MoSeS (space group P3m1)
functional: r²SCAN+rVV10, harmonic
frequency of the lowest-lying optic mode at the Brillouin-zone centre (r²SCAN, imaginary taken as negative): 147 cm⁻¹
maximum Γ-point phonon frequency ω_max (r²SCAN, no non-analytic term correction): 384 cm⁻¹
lowest cell-doubling phonon frequency (r2SCAN, negative if imaginary): -239 cm⁻¹
wavenumber of the largest-magnitude imaginary phonon at the r2SCAN level including dispersion interactions (negative by convention, 0 if none): -239 cm⁻¹
max. phonon freq. (r2SCAN): 386 cm⁻¹
lab value: MoSeS (Janus 2H-type monolayer, P3m1): highest zone-centre phonon = 441 cm⁻¹ (monolayer, 298 K, Raman)

Nb4Na2O11 (space group P1)
functional: DFT-r2SCAN
density ρ: 4.52 g cm⁻³
E_coh: 6.26 eV per atom
lab value: Nb4Na2O11 (C2/c): density = 4.75 g/cm³ (directly measured density)

PbLi4Sb2 (space group R-3m)
functional: DFT-r2SCAN
density ρ: 5.00 g cm⁻³
energy above the convex hull of competing phases: 26 meV atom⁻¹
E_coh: 2.59 eV per atom

SrSn2GeSe4 (space group Pm)
functional: r²SCAN+rVV10
density ρ: 5.65 g cm⁻³
E_coh: 3.80 eV per atom

AlGaCdTe4 (space group C222_1)
functional: DFT-HSE06
calculated band gap Eg: 1.54 eV

AlInBN3 (space group Cm), Al_{In} (q = 0) defect (site 2 of 2), 36 atoms/cell
functional: HSE06@PBE
calculated largest gap near EF: 2.257 eV
calculated electronic gap between occupied and empty levels: 2.257 eV

Pt2ReMo (space group Pmm2)
functional: DFT-r2SCAN
bulk modulus B: 322 GPa

ScCdCsSe3 (space group Cmcm)
functional: DFT-r2SCAN
density ρ: 4.86 g cm⁻³
energy above the convex hull of competing phases: 39 meV atom⁻¹
E_coh: 3.70 eV per atom

Fe2Cs6O5 (space group Cm)
functional: r²SCAN+rVV10
density ρ: 5.06 g cm⁻³
energy above the convex hull of competing phases: -6 meV atom⁻¹
E_coh: 3.69 eV per atom

Ta2NbN3, (10-10) film, about 9 Å thick (on the ordered crystal's own axes)
functional: DFT-PBEsol
electron work function: 4.70 eV

CsPO2F2 (space group I41md)
functional: r²SCAN+rVV10
density ρ: 3.53 g cm⁻³
energy above the convex hull of competing phases: 28 meV atom⁻¹
E_coh: 4.70 eV per atom

MnMg3O4 (space group Pm-3m)
functional: DFT-r2SCAN
atomic volume: 9.7 Å3/atom

SrBa2F6 (space group Immm)
functional: DFT-HSE06
remark: without LO-TO splitting
highest Γ-point phonon frequency: 312 cm⁻¹

NbNaOCl4 (space group C2)
functional: evGW0
calculated band gap Eg: 5.13 eV

FeOCl (space group Pmmn)
functional: r²SCAN+U+rVV10
density ρ: 3.62 g cm⁻³
energy above the convex hull of competing phases: 1 meV atom⁻¹
lab value: density = 3.606 g/cm³ (single crystal, X-ray density)

TcSi (space group Pm-3m)
functional: r²SCAN+rVV10
density ρ: 8.22 g cm⁻³
energy above the convex hull of competing phases: 95 meV atom⁻¹
E_coh: 6.17 eV per atom
total density of states (TDOS) at EF: 0.62 per eV per atom
lab value: TcSi (P213): density = 7.848 g/cm³ (X-ray)